trigonal Hf₅Ta₄ (P3̄m1) by DFT-r2SCAN → mean density of states in a window of roughly ±0.2 eV centred on EF 1.189 states/eV per atom, elastic constant C11 168.5 GPa, elastic constant C12 161.2 GPa, elastic constant C13 83.97 GPa, elastic constant C33 215.1 GPa, elastic constant C44 10.96 GPa
Cs2SiF6 (Fm-3m) by DFT-r2SCAN (remark: without LO-TO splitting) → top zone-centre optical mode 719 cm⁻¹; vs measured: highest zone-centre phonon 723 cm⁻¹ (powder, infrared absorption in Nujol mull)
SnPt2S2Te4 (C2/m) by r2SCAN+D3(BJ) → Te–neighbour distance averaged over the 3 closest atoms 2.711 Å
Ba4CaCl10 (R-3m) by r2SCAN+rVV10 → hull distance 33 meV atom⁻¹, energy of cohesion 4.57 eV atom⁻¹, density 3.40 g/cm³
Ba3Sn2O7 (I4/mmm) by DFT-r2SCAN → calculated direct band gap 2.95 eV, calculated SOC-corrected band gap 2.62 eV
rhombohedral Cl₆Li₂NaPu (R3) by DFT-HSE06 → calculated direct band gap 3.75 eV
triclinic C₁₆H₈N₄O₄ (P1̄) by r2SCAN+rVV10 → average Bader charge of C 0.51 e, average Bader charge of H 0.25 e, average Bader charge of O -1.24 e, average Bader charge of N -1.29 e
rhombohedral K₄S₈UY₃ (R3̄m) by r2SCAN+rVV10 → hull distance 6 meV atom⁻¹, energy of cohesion 5.05 eV atom⁻¹, density 3.67 g/cm³, energy of formation including the spin-orbit interaction -2.085 eV atom⁻¹
tetragonal NbRu₃Ta₄ (P4/mmm) by DFT-r2SCAN → reflectivity at 450 nm 60 %, reflectivity at 550 nm 62 %, reflectivity at 633 nm 62 %, reflectivity at 650 nm 61 %
tetragonal Fe₈Mn (I4/mmm) by DFT-r2SCAN → interband part of Im ε(ω) at a photon energy of 3 eV 17, interband part of Im ε(ω) at a photon energy of 5 eV 6.1
K3AlAs2 (P-1) by r2SCAN+rVV10 → average Bader charge of K 0.75 e, average Bader charge of Al 1.87 e, average Bader charge of As -2.06 e
tetragonal HfTi₂V (P4/mmm) by DFT-r2SCAN → colour parameter L* 75, a* 1, b* 0.00, C* 1
tetragonal AgAl₂AuLa₈ (I4/mmm), [100], [001] shear strain component = +1.5% by DFT-r2SCAN → min. optical phonon freq. at Γ (imag. as negative) 37.90 cm⁻¹
rhombohedral CoRu₂W (R3̄m) by PET-OMat-S (machine-learned potential) → G_VRH 113.2 GPa, Young's modulus (Voigt–Reuss–Hill average) 293.8 GPa, elastic constant C11 409.6 GPa, elastic constant C12 176.0 GPa, elastic constant C13 143.3 GPa, elastic constant C33 428.8 GPa
SrZnAsF (P4/nmm), (101) surface, ending in As over ZnF, from the bulk band edges by DFT-r2SCAN → VBM depth below vacuum 4.47 eV
tetragonal ordered Ge₀.₅Si₀.₅O₂ (I4̄) by G0W0@r2SCAN → calculated Eg,dir − Eg (G0W0, no excitonic effects) 0.07 eV
monoclinic PuRbSe₃Tl (P2₁/m) by r2SCAN+rVV10 → hull distance 31 meV atom⁻¹, energy of cohesion 3.81 eV atom⁻¹, density 6.74 g/cm³, energy of formation including the spin-orbit interaction -1.305 eV atom⁻¹
cubic yttrium sesquioxide, Na on the Y site (site 1 of 2), 1-in-16 replacement by DFT-HSE06 (remark: doubtful: it includes the strain energy of another functional's geometry) → substitutional energy 11.01 eV
rhombohedral In₅O₄Sc (R3̄m) by DFT-r2SCAN → net magnetic moment μ 0.00 μB/atom
Re3VS4Te4 (R3m), on the lattice of Re3SnS4Te4 by PBEsol+DMFT → highest long-lived on-site d-electron moment in the paramagnetic (PM) phase 0.163 μ_B, largest instantaneous d-shell magnetic moment 1.775 μ_B, quasiparticle mass enhancement 1.073
tetragonal Ag₂GeTe₄Zn (I4̄) by r2SCAN+rVV10 → phonon thermal conductivity κph in the direction where it is highest, from the Boltzmann equation with r2SCAN at room temperature 1.24 W m⁻¹ K⁻¹, isotope effect P = κ_pure/κ_nat − 1 on the lattice thermal conductivity at room temperature in vdW-corrected r2SCAN 0.64 %
B5H9 (I4mm) by HSE06+BSE → Eb^exc of the direct-exciton ground state 1.863 eV, spectral position of the lowest-energy bright exciton 5.035 eV, reflectance (589 nm) 7.575 %, refractive index at 589 nm 1.760
tetragonal Ca₄O₁₀Ti₃ (I4/mmm) by MACE-MPA-0 (machine-learned potential) → cell volume per atom 12.2 Å³ per atom
tetragonal CrMoO₆Si (P4₂nm) by r2SCAN+U → antiferromagnetic transition temperature 123 K, T_ord (mean field) 339 K, Curie-Weiss temperature θCW -78 K, magnon energy bandwidth 161 meV, max. magnon speed 18 km s⁻¹, minimum magnon velocity v_min 9.4 km s⁻¹
cubic In₃S₄ (P4̄3m) by OFR2 → cell volume per atom 26.9 Å³ per atom; vs measured: In3S4 (Fd-3m): volume 22.02 Å³/atom (diffraction)
triclinic Al₂Ru₃Si₃ (P1̄), interstitial H, defect formation energy minimized over growth conditions by r2SCAN with HSE06 band edges → formation energy (EF = Eg/2) 1.70 eV
Ag2Au3Sb (Cmmm) by DFT-r2SCAN → formation energy from the elements 0.02 eV atom⁻¹
trigonal Fe₈Nb₃W (P3m1) by DFT-r2SCAN → Nb 4d partial density of states at the Fermi level per eV per Nb atom 1.20, W 5d partial density of states at the Fermi level per eV per W atom 0.76, Fe 3d partial density of states at the Fermi level per eV per Fe atom 0.53
LaAu2 (P6/mmm) by DFT-r2SCAN → electron-phonon coupling parameter λep 0.65, percentage of the electron-phonon coupling constant λ from the three lowest branches 55 %, superconducting Tc 1.2 K, Tc (anisotropic) 1.3 K, McMillan superconducting critical temperature 1.4 K, critical temperature Tc estimated with the Allen–Dynes equation 1.4 K
trigonal boron monosulfide (P3̄m1) by HSE06+BSE → Eb^exc of the direct-exciton ground state 0.402 eV, spectral position of the lowest-energy bright exciton 3.917 eV, index of refraction at 589 nm (excitons included) 2.608
BaLa2GeN4 (Cmcm) by DFT-r2SCAN → electron effective mass me* along the a direction 0.25 mₑ, electron effective mass along the b axis 0.70 mₑ, c-axis electron effective mass 1.4 mₑ
triclinic Ba₁₈IrMo₆O₅₄Y₁₁ (P1̄) by DFT-HSE06 → calculated SOC-corrected band gap 1.37 eV